crystal & symmetry & case & method & remark & V/N [Å³ per atom] & experimental value \\
\hline
PdGa & P213 & - & r2SCAN+D3 & - & 14.5 & volume = 14.68 Å³/atom (295 K, diffraction) \\
VAu₅As & P4/mmm & - & HSE12 & not the ground state; doubtful: the cell isn't fully relaxed & 18.8 & - \\
AgPtAuO2 & P2/m & - & DFT (r2SCAN) & - & 13.7 & - \\
YCoSi & I4/mmm & - & DFT (r2SCAN) & - & 17.8 & - \\
CaPd2Al2 & I4/mmm & - & DFT (r2SCAN) & - & 18.9 & - \\
AlAs₀.₀₆₇N₀.₉₃₃ & P6₃mc & random-alloy phase & DFT (r2SCAN) & - & 11.0 & - \\
ZrNbSe3Te & Pm & -1.5% biaxial strain in the (001) plane & rVV10 & - & 24.9 & - \\
NaBaP & P6̄2m & - & DFT-LDA & - & 26.7 & volume = 28.37 Å³/atom (diffraction) \\
Sr₂Ag₂USe₅ & C2/m & - & r2SCAN+rVV10 & - & 26.2 & - \\
LaCuOTe & P4/nmm & - & r2SCAN0 & - & 20.5 & - \\
Nb₂WSi₂ & P4/mbm & - & HISS+SOC & - & 15.0 & - \\
Mg16Sn8Ge8SbP31 & P1 & - & r2SCANh & - & 23.6 & - \\